DFT results

formula  symmetry  case  method  cell volume per atom [Å3/atom]  expt.
rock-salt tin(II) telluride  -  uniaxial strain ∥ [001]: -1.5%  vdW-DF3-opt1  31  unstrained SnTe (Fm-3m): volume 31.45 Å³/atom (diffraction)
perovskite KCuF3  I4/mcm  -  r2SCAN+U  13  volume 13.48 Å³/atom (diffraction)
NiTcSi14N32  P-1  -  DFT (r2SCAN)  7  -
In5Al2P4As3  R3m  -  DFT-PBEsol  25  -